Simulation summary

crystal	symmetry	case	method	remark	result	measured
Zr3O(10-11) (R-3c)/Nb2C(011) (Pnma) interface	-	-	r2SCAN+rVV10	-	work of separation 3.38 J/m²; shortest distance across 2.17 Å; contact potential -0.73 eV	-
CaTe2F10	C2/c	-	r2SCAN+rVV10	-	electron mass within layers 2.0 m_e; electron density of states mass 2.9 m_e; effective density of conduction states at 300 K 1.3e+20 per cm³; distance to the next conduction band 0.07 eV; hole mass 5.3 m_e; hole mass within layers 5.5 m_e	-
Ca2MgAl2Si3O12	P-1	-	r2SCAN	-	electron density of states mass 0.46 m_e; effective density of conduction states at 300 K 7.8e+18 per cm³; distance to the next conduction band 1.19 eV; hole mass 15 m_e; hole density of states mass 15 m_e; effective density of valence states at 300 K 1.5e+21 per cm³	-
La-Pd-In compound LaPdIn	Pnma	-	r2SCAN	-	electrons per atom (filled shells, In 5s) 1.1; band centre from the Fermi level (filled shells, In 5s) -5.87 eV; electrons per atom (filled shells, In 5p) 2.1; band centre from the Fermi level (filled shells, In 5p) -2.37 eV	-
Hf-Nb-Ga compound HfNb2Ga	Cmcm	-	r2SCAN	-	elastic constant (C11) 193 GPa; elastic constant (C12) 99.7 GPa; elastic constant (C13) 141 GPa; elastic constant (C22) 274 GPa; elastic constant (C23) 105 GPa; elastic constant (C33) 204 GPa	-
Mg-Ag-Bi compound Mg5Ag4Bi	P4/mmm	-	r2SCAN	-	density 6.40 g/cm³; energy above competing phases 60 meV/atom; cohesive energy 2.40 eV/atom; states at Fermi level 0.28 per eV per atom	-
Y2HfN3 (yttrium hafnium nitride)	P-3m1	-	PET-OMAD-S (machine-learned potential)	-	lowest optical phonon at the zone centre (negative if imaginary) 109.7 cm⁻¹	-
BaEuH2Br2	P4mm	-	r2SCAN	-	mean electron mass 0.55 electron masses	-
Ba5SrTe6 (barium strontium telluride)	C2/m	conduction electrons	HSE06+SOC	-	highest power factor over relaxation time (300 K) 10 ×10¹⁰ W/(m K² s); highest power factor over relaxation time (600 K) 26 ×10¹⁰ W/(m K² s); highest power factor over relaxation time (900 K) 45 ×10¹⁰ W/(m K² s)	-
natalyite (NaVSi2O6)	-	-	PBEsol, at 300 K with vibrations, on the crystal relaxed again in that	-	volume 10.8 Å³ per atom	volume = 10.70 Å³/atom (diffraction)
Li4NiWO6	C2	-	r2SCAN+U	-	energy above hull 21 meV/atom; density 5.67 g/cm³	-
Ru-Pt-Al compound Ru3PtAl4	R-3m	(11-20)-oriented surface, t_film = 8.4 Å	r2SCAN+SOC	-	work function 4.76 eV	-
Fm-3m Al(100) on Pnma SrHfO3(010)	-	-	r2SCAN+rVV10	this method failed a lab check: work of separation	work of separation 1.29 J/m²	-
Y6HfS8 (yttrium hafnium sulfide)	Fm-3m	-	r2SCAN	-	absorption of a small sphere in water (400 to 700 nm) 47 μm²/μm³; absorption of a small sphere in water (700 to 1350 nm) 7.7 μm²/μm³	-
Fe2GeI8	C2/m	-	r2SCAN+U+rVV10	-	electron mass (along c) 3.6 m_e; electron mass (along b) 17 m_e; electron mass (normal to the bc plane) 42 m_e	-
Y4GaTe2Se	P2/m	-	r2SCAN+rVV10	-	bulk modulus 66 GPa	-